Computed values

According to r²SCAN+rVV10, C10H24CdCl2N4S2 [P-1] has a field gradient Vzz (Cd) of -5.40 ×10²¹ V/m², a field gradient's asymmetry (Cd) of 0.28, a field gradient Vzz (S) of 20.8 ×10²¹ V/m², a field gradient's asymmetry (S) of 0.22, a quadrupole coupling size (S) of 35.0 MHz and a highest NQR line (S) of 17.6 MHz.

According to r2SCAN meta-GGA, scheelite-type NaLaMo2O8 [I-4] has an electrons per atom (filled shells, O 2p) of 4.7 and a band centre from the valence band top (filled shells, O 2p) of -1.88 eV.

According to r2SCAN meta-GGA, the potassium erbium tungsten oxide KErW₂O₈ [C2/c] (at 300 K) has a median free path (heat carriers) of 14 nm, a median speed (heat carriers) of 2.3 km/s and a median lifetime (heat carriers) of 6.0 ps.

According to r2SCAN meta-GGA, PtAu₂Zn intermetallic [P4/mmm] has a bulk modulus of 177 GPa.

At the HSE06 hybrid DFT level, the bismuth manganese iron oxide Bi₅MnFe₄O₁₅ [P1] shows a sizes of the largest moments within atomic spheres (Fe) of 3.96 μB, a sizes of the largest moments within atomic spheres (Mn) of 3.26 μB and a sizes of the largest moments within atomic spheres (O) of 0.11 μB.

At the r2SCAN meta-GGA level, the barium platinum tin arsenide Ba₂Pt₄SnAs₃ [P4̄m2] shows an electrons per atom (filled shells, Sn 5p) of 2.8, a band centre from the Fermi level (filled shells, Sn 5p) of -3.41 eV, an electrons per atom (filled shells, As 4s) of 1.8, a band centre from the Fermi level (filled shells, As 4s) of -11.46 eV, an electrons per atom (filled shells, As 4p) of 3.7 and a band centre from the Fermi level (filled shells, As 4p) of -4.00 eV.

At the r²SCAN+U shifted to the HSE06 gap level, Mg(VO)4(PO4)4 [P1] shows a calculated onset above band gap of 0.43 eV, an onset of direct absorption at 10 per μm of 3.92 eV, a direct absorption at 589 nm of 0.38 per μm and an efficiency of an ideal solar cell 0.5 μm thick by direct absorption of 9.2 %.

At the HISS+SOC level, In3AlP4 [I-42m] (-1.6% biaxial strain in the (100) plane) shows a calculated smallest direct gap of 2.428 eV. When In3AlP4 (alloy, P63mc) is measured, the band gap is 2.05 eV (nanostructure, 300 K, cathodoluminescence).

At the r²SCAN+rVV10 level, non-crystalline Al₂O₃–TiO₂–ZrO₂–La₂O₃ (19.1 mol% Al₂O₃, 35.5 mol% TiO₂, 32.9 mol% ZrO₂, 12.5 mol% La₂O₃) (remark: a learned potential made the glass) shows a Cahill-Pohl minimum thermal conductivity at 300 K of 1.1 W/(m K), a Cahill-Pohl minimum thermal conductivity at high temperature of 1.3 W/(m K), a longitudinal speed of sound of 5.91 km/s and a transverse speed of sound of 3.11 km/s.

According to r2SCAN meta-GGA, the chromium neptunium sulfide CrNp₂S₆ [P2₁/c] has a nearest neighbours (Cr–S) of 2.35 Å and a nearest neighbours (Np–S) of 2.64 Å.

According to HSE06 with spin–orbit coupling, p-type conduction in La₂Si₃O₉ [P6₃/m] has a Seebeck coefficient at 900 K (doping 1e+18 per cm³) of 790 μV/K, a Seebeck coefficient at 900 K (doping 1e+19 per cm³) of 592 μV/K, a Seebeck coefficient at 900 K (doping 1e+20 per cm³) of 394 μV/K and a Seebeck coefficient at 900 K (doping 1e+21 per cm³) of 194 μV/K.

At the HSE06 hybrid DFT level, lanthanum substituting for mercury in magnesium mercury cadmium selenide MgHgCd₂Se₄ [I4̄2m] shows a transition level above valence band (+1/0) of 1.59 eV and a transition level below conduction band (+1/0) of 0.01 eV.

According to r²SCAN with HSE06 band edges, antisite sulfur on the germanium sublattice in Ag₂GeS₃ [Cmc2₁] (in the growth that favours it most) (remark: further charges may be stable) has a formation energy with Fermi level in mid gap of 1.15 eV.

At the r²SCAN with spin–orbit coupling level, conduction-band electrons in barium magnesium fluoride Ba₆Mg₇F₂₆ [Immm] shows a Seebeck coefficient at 600 K (doping 1e+18 per cm³) of -499 μV/K, a Seebeck coefficient at 600 K (doping 1e+19 per cm³) of -303 μV/K and a Seebeck coefficient at 600 K (doping 1e+20 per cm³) of -127 μV/K.

According to r2SCAN meta-GGA, the palladium platinum germanide Pd₂PtGe₂ [Cmc2₁] has a plasma frequency of 4.11 eV, a rms Fermi velocity of 5.91 ×10⁵ m/s, a resistivity times mean free path of 18.3 ×10⁻¹⁶ Ω m², a lowest plasma frequency of 2.84 eV, a highest plasma frequency of 4.86 eV and a resistivity times mean free path along best axis of 13.3 ×10⁻¹⁶ Ω m².

According to r2SCAN meta-GGA, CsUO₂(SeO₃)Cl [P2₁/c] has an elastic constant (C46) of 0.7 GPa.

According to PBEsol+DMFT at 600 K with a fixed double counting, the manganese iron selenide Mn₄Fe₃Se₈ [P3̄m1] (double counting: fixed, bands: pbesol, kelvin: 600) has a magnetic ions' share of the states at the poorer edge of the gap by DMFT, taken as 0 if there is no gap or a wide band sets it of 0.00 % and a mean lasting moment of the Mn atoms by DMFT of 4.13 μB.

At the r²SCAN with spin–orbit coupling level, conduction-band electrons in α-BaZn₂As₂ [Pnma] (remark: The undoped crystal's own electrons and holes change the coefficient by 10 μV/K or more up to 10¹⁸ per cm³ at 600 K and up to 10¹⁹ at 900 K, and the second set's often at heavier doping and lower temperature too. Those values hang on the gap, and on giving electrons and holes the same relaxation time. r2SCAN usually makes a gap too narrow. HSE06 gives these bands a gap of 0.72 eV) shows a highest power factor over relaxation time (600 K) of 13 ×10¹⁰ W/(m K² s) and a highest power factor over relaxation time (900 K) of 26 ×10¹⁰ W/(m K² s).

According to r²SCAN with HSE06 band edges, a silicon self-interstitial in lithium magnesium silicide Li₂MgSi [P4̄3m] (remark: further charges may be stable) has a transition level above valence band (+1/0) of 0.13 eV and a transition level below conduction band (+1/0) of 0.37 eV.

At the PBEsol with spin–orbit coupling level, Mg4Ir7As6 [Im-3m] shows a resistivity at 300 K of 89.0 μΩ cm.

According to r2SCAN meta-GGA, the (001) facet of erbium yttrium aluminum oxide ErYAl₂O₆ [Pmc2₁] has a surface energy of 1.76 J/m².

At the r²SCAN+rVV10 level, LuGeTe₃ [P3̄1m] shows an energy above hull of 0.0 meV/atom, a cohesive energy of 4.05 eV/atom, a density of 6.41 g/cm³ and a formation energy with spin-orbit coupling of -0.812 eV/atom.

According to r2SCAN meta-GGA, GaAl2B2As5 [Imm2] has a mean electron effective mass of 0.35 electron masses.

At the r²SCAN+U level, the bismuth cobalt oxide Bi₃CoO₇ [Ama2] (at 300 K) shows a median free path (heat carriers) of 25 nm, a median speed (heat carriers) of 2.1 km/s and a median lifetime (heat carriers) of 12 ps.